Experimental results

NpP2H2CO8 (Pna21, 56 atoms per cell, 193 K, diffraction) by measurement -> unit-cell volume 738 Å³
EuMn2Sb2 (P-3m1, 5 atoms per cell, diffraction) by measurement -> unit-cell volume 138 Å³
YbMgGa (P-62m, Z = 3, single crystal, single-crystal X-ray diffraction) by measurement -> unit-cell volume 214 Å³
PH8CN3O3 (P21, 32 atoms per cell, 293 K, diffraction) by measurement -> unit-cell volume 305 Å³
Ti2Ga3 (Ti2Ga3 type (tP10), P4/m, 10 atoms per cell, X-ray powder diffraction) by measurement -> unit-cell volume 158 Å³
Sm2Zr2O7 (pyrochlore, Fd-3m, Z = 8, powder XRD) by measurement -> unit-cell volume 1180 Å³
MgB2 (P6/mmm, Z = 1, polycrystal, from 99% crystalline boron) by measurement -> unit-cell volume 29 Å³
V (bcc (A2), Im-3m, 2 atoms per cell, 293 K) by measurement -> unit-cell volume 28 Å³